DFT results

Within r2SCAN+rVV10, Bi15RuPr32Sb15Te in Pm-3m is found to have a K0 of 58 GPa.
BaHBr in P4/nmm (at 600 K) was studied in r2SCAN+rVV10, where its a-axis lattice thermal conductivity equals 1.7 W m-1 K-1, its lattice contribution to the b-axis thermal conductivity equals 1.7 W m-1 K-1 and its lattice part of the thermal conductivity along c equals 1.1 W m-1 K-1.
Within r2SCAN+rVV10, Nb4AgRbP2S20 in P1 is found to have a V/N of 22.8 Å³ per atom.
Within r²SCAN, AlRhMo2 in Pmmm is found to have a lowest optical-branch frequency at the BZ center (negative for an imaginary mode) of 91.78 cm-1.
BiIn2NiPd in P3m1 (+0.75% biaxial strain in the (10-10) plane) was studied in r²SCAN, where its calculated bandgap energy equals 0.00 eV.
A vacancy on the S sublattice in Al4C2SeS in I-4 was studied in DD-RSH-CAM (remark: further charges may be stable), where its (+/2+) defect level above the top of the valence band equals 1.67 eV, its (+/2+) defect level below the bottom of the conduction band equals 0.95 eV, its (0/+) defect level above the top of the valence band equals 1.85 eV and its (0/+) defect level below the bottom of the conduction band equals 0.77 eV.
A (101) slab of CoRh in P4/mmm (10.5 Å film) was studied in r²SCAN, where its total magnetic moment per atom equals 1.56 μ_B/atom.
The (101) surface of MgRuSn4 in I4/mcm (ending in Sn over Mg) was studied in r²SCAN, where its work function Φ equals 4.10 eV.
Mobile electrons in AlLa2N3 in C2/c was studied in HSE06 + SOC, where its Seebeck coefficient α for a doping density of 1e+18/cm³ at 600 K equals -627 μV/K, its Seebeck coefficient α for a doping density of 1e+19/cm³ at 600 K equals -429 μV/K, its Seebeck coefficient α for a doping density of 1e+20/cm³ at 600 K equals -238 μV/K and its Seebeck coefficient α for a doping density of 1e+21/cm³ at 600 K equals -88 μV/K.
Ga5Fe2Sr in Immm was studied in HSE12s, where its average DOS within approximately ±0.2 eV of the Fermi level equals 0.305 states/eV per atom, its spin polarization near the Fermi level equals -12.88 % and its largest local magnetic moment (spin contribution) equals 3.052 Bohr magnetons.
Within r²SCAN, a neutral vacancy on the Ge sublattice in α-PbO2-type GeO2 (Ge-rich) is found to have a ΔM_net of 0.0 Bohr magnetons.
Cu2Fr2Cl5 in Imma was studied in r2SCAN+rVV10, where its total ms (with SOC) equals 0.72 μB per formula unit.
A (110) slab of ordered InSb0.5P0.5 in I-42d (top layer In, then SbP) was studied in r2SCAN+rVV10, where its calculated electronic band gap of the surface equals 0.48 eV.
Within r2SCAN+rVV10 with HSE06 band edges, cubic CdTe(111)A grown on zircon-type TaBO4(110), lattice match 2 is found to have a valence band discontinuity ΔEv (positive if higher in CdTe) of 4.61 eV and a conduction band discontinuity ΔEc (positive if higher in CdTe) of 0.607 eV.
KNaAl2O9As2 in Pnma was studied in HSE, where its calculated lowest direct bandgap equals 5.77 eV and its calculated band gap in the presence of spin-orbit coupling equals 5.77 eV.
AlInPAs in P3m1 was studied in r²SCAN, where its GH equals 37.85 GPa, its Young's modulus (Voigt–Reuss–Hill average) equals 96.57 GPa, its elastic tensor component C11 equals 124.9 GPa, its elastic tensor component C12 equals 48.95 GPa and its elastic tensor component C13 equals 36.37 GPa.
A (021) slab of C49 ZrSi2 was studied in the study of adsorption in HSE06 (starting from r2SCAN's structures), where its Ead of H using HSE06 equals -0.66 eV, its Ead of N using HSE06 equals -1.03 eV and its ΔΔE_ads(H − N) from HSE06 hybrid DFT equals 0.37 eV.
Within r²SCAN, CrNb3 in R-3m is found to have a slope of ln(magnetic moment) vs. ln(volume) of 3.25 and a K of 144 GPa.
Within r²SCAN, TbCo2In in Pmma is found to have a mean Bader atomic volume of terbium of 17.8 Å3, a mean Bader atomic volume of cobalt of 14.3 Å3 and a mean Bader atomic volume of indium of 26.2 Å3.
Within GGA-PBEsol, Ti incorporated on the Zr sublattice in ZrHfAsP in P6_3mc (1 in 8) is found to have a substitution energy E_sub of 0.65 eV.
When Ni2FeO2(BO3) (Pbam) is measured, the Curie-Weiss temperature is -832 K. Within r2SCAN+U, Ni2FeO2(BO3) in Pbam is found to have a ΘCW of -152 K.
fluorite-type HgF2(110) covered by CdSb-type ZnAs(010) was studied in r2SCAN+rVV10, where its work of interfacial separation equals 1.66 J/m2 and its shortest nearest-neighbour distance across the interface equals 1.96 angstrom.
CoPd2K2S4 in Fmmm (spins alternating (100) planes) was studied in GGA-PBEsol, where its largest local magnetic moment (spin contribution) equals 0.917 Bohr magnetons and its energy relative to the ferromagnetically initialized state equals 9.56 meV per Co atom.
Ga5Zn2Ag5 in C2/m was studied in r²SCAN, where its Re εr at 633 nm wavelength equals -24 and its dielectric loss factor ε″ at 633 nm wavelength equals 23.
Measurements on unstrained SiO2 (P42/mnm) find an optical gap of 8.75 eV (single crystal, 290 K, optical absorption threshold). orthorhombic tridymite (SiO2) in C2221 (+2.4% biaxial strain in the (010) plane) was studied in DSH, where its calculated direct band gap equals 10.63 eV.
ScY2N3 in Pnma was studied in r²SCAN, where its V/N equals 13.7 Å³ per atom.
In4Pt3Pd in R3 was studied in r²SCAN, where its V/N equals 17.9 Å³ per atom.
Within HSE, Pt2LuLa in Amm2 is found to have a heat of formation of -1.32 eV/atom.
Within optB86b-vdW, W2TeI2 in Cmcm is found to have a V/N of 30.0 Å³ per atom.
Within r²SCAN, GaAu7Ca2 in P-4m2 is found to have an average Bader charge of Ca of 1.49 e, an average Bader charge of Au of -0.51 e and an average Bader charge of Ga of 0.59 e.
Within r²SCAN, AuCuPtSc in I-4m2 is found to have a mean Bader atomic volume of scandium of 9.7 Å3, a mean Bader atomic volume of platinum of 20.6 Å3, a mean Bader atomic volume of copper of 12.9 Å3 and a mean Bader atomic volume of gold of 19.9 Å3.
As measured, Fe2AgS3 (Cmce) has a density of 4.303 g/cm³ (sternbergite, 298 K, X-ray cell volume). Within r²SCAN, sternbergite (Fe2AgS3) in Cmce is found to have an energy above the hull (EAH) of 6 meV per atom, a cohesive energy of 4.01 eV/atom and a theoretical density of 4.24 g/cm^3.